CaAg2Sn2 [C2/m] by r²SCAN → plasma frequency 5.26 eV, rms Fermi velocity 9.03 ×10⁵ m/s, resistivity times mean free path 16.7 ×10⁻¹⁶ Ω m², lowest plasma frequency 4.93 eV, highest plasma frequency 5.87 eV, resistivity times mean free path along best axis 13.2 ×10⁻¹⁶ Ω m²
tetragonal Mg<sub>3</sub>BN<sub>3</sub> [#123], at 16 GPa by MS-PBEl → volume 9.8 Å³ per atom [experimental value: Mg3BN3 (P63/mmc) at ambient pressure: volume = 12.46 Å³/atom (diffraction)]
cubic AlCr<sub>4</sub>Mo [#216] by r²SCAN → volume 12.7 Å³ per atom
chalcopyrite CuAlTe<sub>2</sub>(001) with a cubic CdSe(100) overlayer, fit 2 by r²SCAN+rVV10 (remark: not checked against measurements) → valence offset (film less substrate) -1.27 eV, conduction offset (film less substrate) -1.91 eV
monoclinic TiHgCu<sub>2</sub>SSe<sub>3</sub> [#8] by r²SCAN (remark: doubtful) → mean electron effective mass 0.66 electron masses
Pb2La2O7 [Fd-3m] by r²SCAN+rVV10 → volume 15.0 Å³ per atom
monoclinic Ti<sub>2</sub>ZrPb<sub>3</sub>O<sub>9</sub> [#8], thallium atom occupying a lead lattice site (Tl<sub>Pb</sub>), site 2a at 0.33 0 0.33 by DD-RSH-CAM → transition level above valence band (+1/-1) 0.92 eV, transition level below conduction band (+1/-1) 3.08 eV
ZnPuCl6 [P-31m] by r²SCAN+rVV10 → sizes of spin moments (with spin-orbit coupling, Pu) 3.68 μB, net spin moment (with spin-orbit coupling) 3.85 μB per formula unit
cubic K<sub>2</sub>Se(110)/mullite-type Bi<sub>2</sub>Al<sub>4</sub>O<sub>9</sub>(001) interface by r²SCAN+rVV10 → work of separation 0.41 J/m², shortest distance across 2.59 Å, interface dipole -0.38 eV
rhombohedral Pt<sub>3</sub>PdSb<sub>8</sub> [#148] by r²SCAN → bulk modulus 111 GPa
triclinic SbP<sub>4</sub>O<sub>12</sub> [#2] by r²SCAN → elastic constant (C45) 12.5 GPa, elastic constant (C46) 7.9 GPa, elastic constant (C56) -1.2 GPa
IrF3 [R-3c], V on Ir's site, in the growth that favours it most by r²SCAN with HSE06 band edges (remark: further charges may be stable) → formation energy with Fermi level at valence band top (charge -1) 2.84 eV
LaBi2Sb2 [Cmcm] by r²SCAN+rVV10 → mean Bader charge (La) 1.48 e, mean Bader charge (Bi) 0.01 e, mean Bader charge (Sb) -0.75 e
monoclinic CuPd<sub>8</sub>As<sub>2</sub> [#8] by r²SCAN → states at the Fermi level 0.44 per eV per atom
P63/mmc Ti(0001) on Pmn21 Cu2HgSiSe4(010) by r²SCAN+rVV10 with HSE06 band edges (remark: this method failed a lab check: a barrier's change between two metals on one substrate) → electron barrier 0.50 eV, hole barrier 0.54 eV
orthorhombic Sn<sub>4</sub>PtPd<sub>5</sub> [#71] by r²SCAN → states at Fermi level with spin-orbit coupling 0.28 per eV per atom
ScNi2Pb [Fm-3m] by r²SCAN → density of states within about 0.2 eV of the Fermi level 0.587 states/eV per atom, mean Fermi velocity 4.183 10⁵ m/s
hexagonal Ga<sub>3</sub>Ir<sub>2</sub>Ti<sub>3</sub> [#189] by r²SCAN → electron phonon coupling lambda 0.31, three lowest branches share of lambda 28 %, superconducting temperature 0.00 K, superconducting temperature anisotropic 0.00 K, Sommerfeld coefficient with phonon enhancement 6.1 mJ/(K² mol of formula units), states of both spins at Fermi level 0.24 per eV per atom
monoclinic SnInBr<sub>4</sub>Cl [#12] by r²SCAN+rVV10 → nearest neighbours (In–Br) 2.50 Å, nearest neighbours (Sn–Cl) 2.59 Å
monoclinic Ag<sub>5</sub>Si<sub>2</sub>Te<sub>7</sub> [#9] by r²SCAN+rVV10 → mean Bader basin volume (Ag) 24.6 Å³, mean Bader basin volume (Si) 16.9 Å³, mean Bader basin volume (Te) 37.1 Å³
monoclinic Cd<sub>2</sub>Zn<sub>2</sub>S<sub>4</sub>HBr [#11] by r²SCAN+rVV10 → net magnetic moment 0.00 μB per atom
monoclinic Sc<sub>2</sub>YCaS<sub>4</sub> [#10] by r²SCAN → calculated band gap 0.00 eV
orthorhombic RaH<sub>2</sub>F<sub>4</sub> [#70] by HSE → calculated band gap 8.90 eV
tetragonal BeRb<sub>3</sub>F<sub>5</sub> [#140] by r²SCAN shifted to the HSE06 gap → refractive index at 589 nm (across c) 1.43, refractive index at 589 nm (along c) 1.44
rhombohedral CuSrBaGe [#160] by r²SCAN+rVV10 → interband ε2 (0.5 eV) 27, interband ε2 (0.75 eV) 21, interband ε2 (1 eV) 24, interband ε2 (1.25 eV) 15, interband ε2 (1.5 eV) 12, interband ε2 (2 eV) 8.9
orthorhombic In<sub>2</sub>AsPS<sub>6</sub> [#44] by optPBE-vdW → volume 26.2 Å³ per atom
Mo2 S1 Se1 Te2 [Cm, monoclinic] by rVV10 → hole mass (harmonic mean over directions) 1.263 m_e, shear modulus (Hill average) 21.94 GPa, Young's modulus (Hill average) 56.78 GPa, Poisson's ratio (Hill average) 0.294
pseudowollastonite-type BaGeO<sub>3</sub>, carbon atom occupying an oxygen lattice site (C<sub>O</sub>), site 8f at 0.11 0.31 0.75 by r²SCAN with HSE06 band edges → transition level above valence band (+4/+3) 0.72 eV, transition level below conduction band (+4/+3) 4.69 eV, transition level above valence band (-1/-2) 4.67 eV, transition level below conduction band (-1/-2) 0.75 eV
a-Ge–Sb–Te–Se (10 at.% Ge, 5 at.% Sb, 19 at.% Te and 66 at.% Se) by r²SCAN+rVV10 (remark: a learned potential made the glass) → density 4.715 g/cm³, Young's modulus 16.121 GPa, mean coordination 2.323, mean bond length 2.494 Å, formation energy -0.032 eV/atom
triclinic AuMgBa<sub>4</sub> [#2], neutral vacant magnesium site (Va<sub>Mg</sub>), Mg-rich by r²SCAN → unrelaxed formation energy 0.63 eV
Cs2CeSc2S6 [C2/m] by r²SCAN+rVV10 → mean Bader charge (Cs) 0.82 e, mean Bader charge (Ce) 1.97 e, mean Bader charge (Sc) 1.89 e, mean Bader charge (S) -1.23 e
Ag2FeSiS4 [Fmm2] by TM (remark: doubtful) → hole mass (harmonic mean over directions) 4.147 m_e